{"formula": "cubic MoCr3", "sg": "Fm-3m", "xc": "r2SCAN", "K_0 [GPa]": 150}
{"formula": "orthorhombic Fe3Rh5", "sg": "Cmmm", "xc": "r2SCAN", "K_0 [GPa]": 221}
{"formula": "trigonal Sc9In3O2", "sg": "P-3m1", "xc": "r2SCAN", "K_0 [GPa]": 88}
{"formula": "rock salt ytterbium(III) phosphide", "xc": "rev-vdW-DF2", "K_0 [GPa]": 70, "measured": "bulk modulus 104 GPa (295 K, synchrotron powder X-ray diffraction under pressure)"}
{"formula": "CaPt2Be2", "sg": "I4/mmm", "xc": "LDA", "K_0 [GPa]": 109}
{"formula": "AgCu2Sn", "sg": "I-4m2", "xc": "PBEsol", "K_0 [GPa]": 118}
{"formula": "AgMg5O6", "sg": "C2/m", "xc": "r2SCAN", "K_0 [GPa]": 157}
{"formula": "rhombohedral La3YO6", "sg": "R-3", "xc": "r2SCAN", "K_0 [GPa]": 125}
{"formula": "triclinic C12H9ClMnN8", "sg": "P-1", "xc": "r2SCAN+rVV10", "K_0 [GPa]": 15}
{"formula": "YScSb2", "sg": "R-3m", "xc": "PBEsol", "K_0 [GPa]": 69}
{"formula": "orthorhombic Ca3Ni3Al", "sg": "Cmcm", "xc": "r2SCAN", "K_0 [GPa]": 60}
{"formula": "hexagonal Zr4SnC2Sb", "sg": "P-6m2", "xc": "r2SCAN", "K_0 [GPa]": 139}